Within r²SCAN, Al₂Ca₂MgO₁₂Si₃ in P1̄, no. 2 is found to have a formation energy from the elements of -3.25 eV/atom.
Within r²SCAN, Ba₄In₆O₁₃ in Iba2, no. 45 is found to have a C11 of 190 GPa, a C12 of 90.1 GPa, a C13 of 63.6 GPa, a C22 of 166 GPa, a C23 of 83.5 GPa and a C33 of 195 GPa.
Within GGA-PBEsol, Ir₂MnSn in Fm3̄m, no. 225 (constrained to the MnIr₂Ga lattice) is found to have a maximum site-projected spin moment of 3.573 μ_B.
Within r2SCAN+D3(BJ)-ATM, Ga substituting for Si (site 2 of 2) in MoSi7C8 in I-4m2 (1 in 14) is found to have an average DOS within approximately ±0.4 eV of the Fermi level of 0.085 states/eV per atom, a spin polarization around the Fermi energy of 95.91 %, a total spin magnetic moment of the cell of 3 μ_B and a maximum site-projected spin moment of 0.888 μ_B.
Within r²SCAN, Al₃Sc in R3̄m, no. 166 is found to have a product of resistivity and electron mean free path along the least favourable axis of 22.6 ×10⁻¹⁶ Ω m².
CGaGeTi₂ in P2₁/m, no. 11 was studied in r²SCAN, where its magnetic moment per atom equals 0.00 μB per atom.
Within r²SCAN, Au₂YZn₃ in P6/mmm, no. 191 is found to have a product of resistivity and electron mean free path along the least favourable axis of 19.1 ×10⁻¹⁶ Ω m².
The (101̄0) surface of F₆MgSnZn in P312, no. 149 (outermost layer SnF₂, subsurface Mg and, on the other side, outermost layer Zn, subsurface 2 F) was studied in r²SCAN, where its γ_avg equals 0.44 J m⁻² and its directionally averaged mean tensile surface stress f equals 0.3 N/m.
Within r2SCAN+U+rVV10, K₂Co(CO₃)₂·4H₂O in P2₁/c, no. 14 is found to have a magnetic moment per atom of 0.13 μB per atom.
Within WC, AgAlS₂ in P3m1, no. 156 (+1.5% isotropic strain within the (0001) plane) is found to have an elastic strain energy of 3.705 meV atom⁻¹ and an avg. in-plane stress (+ = tension) of 2.145 GPa.
Within r2SCAN with HSE06 band edges, V_Sn in CaSnSr in Pnma, no. 62 (remark: further charges may be stable) is found to have an unpaired-electron count n_unp at a net charge of +2 of 0.00 and an unpaired-electron count n_unp at a net charge of +1 of 1.
Within r2SCAN+rVV10, IrAsS4 in C2/m is found to have an E_exf per unit area of 20.4 meV Å⁻², an energy cost per atom of exfoliating a layer of 71 meV atom⁻¹ and a monolayer ionization energy of 6.17 eV.
Within HSE, Ba₃Fe₂O₉Sr in P3̄m1, no. 164 (remark: not the ground state) is found to have a calculated largest energy gap near the Fermi level of 1.222 eV, a calculated energy gap between occupied and unoccupied states of 1.222 eV and a maximum site-projected spin moment of 2.800 μ_B.
Within DFT-LDA, L12 InPt₃ in Pm3̄m, no. 221 is found to have an average DOS within approximately ±0.2 eV of the Fermi level of 0.764 states/eV per atom and an avg. Fermi velocity v_F of 3.916 10⁵ m/s.
FeIr₂Ni₄ in C2/m, no. 12 was studied in r2SCAN with spin–orbit coupling, where its MAE equals 1.0 meV per magnetic atom, its μ₀H_K equals 25 T, its κ (magnetic hardness) equals 3.54, its BH_max limit equals 200 kJ/m³ and its spin magnetization equals 1.00 T.
Within r2SCAN with spin–orbit coupling, n-type conduction in F₂KMg₂NaO₁₀Si₄ in C2/m, no. 12 is found to have a (S²σ/τ)_max at T = 300 K of 2.9 ×10¹⁰ W/(m K² s), a (S²σ/τ)_max at T = 600 K of 8.1 ×10¹⁰ W/(m K² s) and a (S²σ/τ)_max at T = 900 K of 14 ×10¹⁰ W/(m K² s).
tetragonal FeTe was studied in r²SCAN, where its average volume per atom equals 26.7 Å³/atom. As measured, FeTe (P63/mmc) has a volume of 17.67 Å³/atom (diffraction).
Within r2SCAN+rVV10, the F4̄3m VFeSb(110)/I4mm BST50(100) [perovskite (110)] interface is found to have a work of separation W_sep of 1.97 J m⁻², a d_min (film–substrate) of 1.82 angstrom and an interface dipole (ID) of 0.73 eV.
Within r²SCAN, AlBP₂ in I4̄2d, no. 122 is found to have a formation energy from the elements of -0.44 eV/atom.
Within r²SCAN, CaZn₄ in I4/mmm, no. 139 is found to have an ε_2 at 0.5 eV excluding the intraband (Drude) term of 34, an ε_2 at 0.75 eV excluding the intraband (Drude) term of 46, an ε_2 at 1 eV excluding the intraband (Drude) term of 46, an ε_2 at 1.25 eV excluding the intraband (Drude) term of 41, an ε_2 at 1.5 eV excluding the intraband (Drude) term of 38 and an ε_2 at 2 eV excluding the intraband (Drude) term of 24.
the crystalline Os₃Ta/hafnium oxide interface, with 2 interfacial O atoms per nm² was studied in r2SCAN with HSE06 band edges (remark: a learned potential made the glass; doubtful), where its p-SBH equals 3.311 eV.
Within r²SCAN, ordered Hf₀.₅Ti₁.₅As in I4mm, no. 107 is found to have an ε_2 at 3 eV excluding the intraband (Drude) term of 12 and an ε_2 at 5 eV excluding the intraband (Drude) term of 9.7.
Within r2SCAN+rVV10, Mo₂S₂Se₂Te₂W in P3m1, no. 156 is found to have a density of electronic states at ε_F of 0.035 per eV per atom.
Co2Rh4Ni5 in P-1 was studied in MACE-MPA-0 (machine-learned potential), where its average volume per atom equals 12.4 Å³/atom.
B₅H₂Li₃O₁₀ in P4₁2₁2, no. 92 was studied in r²SCAN, where its shear modulus equals 39.4 GPa, its modulus of elasticity equals 101 GPa, its ν equals 0.28, its D_calc equals 2.33 g/cc, its bulk modulus under hydrostatic loading equals 75.7 GPa and its universal elastic anisotropy index equals 0.15.
Within AM05, InPd₃Sn₂ in P6̄m2, no. 187 is found to have an average DOS within approximately ±0.2 eV of the Fermi level of 0.495 states/eV per atom.
Within HSE06 with spin–orbit coupling, n-type conduction in Li₃NbO₄ in P2/c, no. 13 is found to have a S at carrier concentration 1e+18 cm⁻³ and T = 600 K of -737 μV K⁻¹, a S at carrier concentration 1e+19 cm⁻³ and T = 600 K of -539 μV K⁻¹, a S at carrier concentration 1e+20 cm⁻³ and T = 600 K of -345 μV K⁻¹ and a S at carrier concentration 1e+21 cm⁻³ and T = 600 K of -170 μV K⁻¹.
Within r2SCAN with spin–orbit coupling, CoPt7 in Fm-3m is found to have a μ_orb of Co (spins ∥ a) of 0.044 μ_B.
Within r2SCAN+rVV10, C₈H₁₈N₃OP in P1̄, no. 2 is found to have a C 2p PDOS per atom integrated over occupied states of 2.9, a mean energy of the filled carbon 2p states measured from the valence band edge of -4.37 eV, a H 1s PDOS per atom integrated over occupied states of 0.6, a mean energy of the filled hydrogen 1s states measured from the valence band edge of -4.81 eV, a P 3p PDOS per atom integrated over occupied states of 1.4 and a mean energy of the filled phosphorus 3p states measured from the valence band edge of -5.89 eV.
NbTe₄ in P4/mcc, no. 124 was studied in r2SCAN+rVV10, where its minimum plasma energy over polarizations equals 1.93 eV, its second-largest principal plasma energy ħω_p as a fraction of the largest equals 0.63, its integrated solar absorptance A_sol of an optically flat surface equals 56 %, its luminous transmittance in daylight (200 nm film) equals 0.00 %, its −Re(ε)/Im(ε) at a wavelength of 555 nm equals 0.00 and its reflectance R at λ = 555 nm equals 43 %.
Hf2TaAl in P4/mmm was studied in r²SCAN, where its density of electronic states at ε_F equals 0.92 per eV per atom.
AgAu₂Ba₃ in Cmmm, no. 65 was studied in r²SCAN, where its mean imaginary part of the interband dielectric function from 800 to 2500 nm equals 5.0.